Experimental results

compound	conventional cell volume (measured) [Å³]
Na5GaO4 (Pbca, 80 atoms per cell, diffraction)	1103
C (graphite, rhombohedral (β), R-3m, 6 atoms per cell, hexagonal axes)	52.93
K (Im-3m, 2 atoms per cell)	140.6
CoMnSb (cubic fluorite-like, F-43m, Z = 4)	205.4
Li3Fe2P3O12 (R-3, hexagonal axes, 120 atoms per cell, diffraction)	1343
CoGe (B20 (FeSi type), P213, 8 atoms per cell, X-ray powder diffraction)	99.32
K2PdCl4 (P4/mmm, 7 atoms per cell, diffraction)	203.2
CoPH3O4 (Pca21, 72 atoms per cell, diffraction)	721.2
AlTiCo2 (Fm-3m, Z = 4)	199.9
C12H14BiBr5N2 (P21/c, Z = 2, 293 K, diffraction)	968.9
TiO (NaCl type, Fm-3m, Z = 4, 298 K, varies with oxygen content)	72.86
TiGeSb (P4/nmm, 6 atoms per cell, 295 K, diffraction)	112.6
BaCo2P2O8 (P21/c, 26 atoms per cell, 293 K, diffraction)	372.2
LiYMo3O8 (P3m1, Z = 1, powder diffraction)	149.1
Sr3ZnNb2O9 (hexagonally ordered perovskite, P-3m1, 15 atoms per cell, ceramic)	192.8
C14H16B2FeO4 (C2/m, 74 atoms per cell, 150 K, diffraction)	675.8
NdC6N9 (Cmcm, Z = 4, diffraction)	915.7
HfMn2 (MgNi2 type (C36), P63/mmc, Z = 8)	356.6
MnSi6Pb8O21 (R-3c, hexagonal axes, 216 atoms per cell, diffraction)	3206
PbO (red, PH4I type (B10), P4/nmm, Z = 2)	78.41
TiCl3 (α, R-3, Z = 6, hexagonal axes of rhombohedral cell)	568
Ge3Pb5O11 (P3, 57 atoms per cell, diffraction)	955.4
MnS (NaCl type, Fm-3m, Z = 4)	142.5
CuPH6NO5 (Pmn21, Z = 2, diffraction)	234.7
V6Ga5 (δ, hexagonal, P63/mmc, 22 atoms per cell, x-ray diffraction)	325.5
PrCrGe3 (P63/mmc, Z = 2, single crystal, 295 K, single-crystal X-ray diffraction)	186.3
CuGaSe2 (I-42d, 16 atoms per cell, 298 K, X-ray diffraction)	344.6
PaO (rock-salt, Fm-3m, Z = 4)	122
RbBi3S5 (Pnnm, Z = 4, diffraction)	992
NbS2 (rhombohedral layered (3R type), R3m, hexagonal axes, Z = 3, ceramic, powder XRD)	172
BN (hexagonal (h-BN), P63/mmc, Z = 2)	35.72
ZnSnP2 (I-42d, Z = 4)	360.7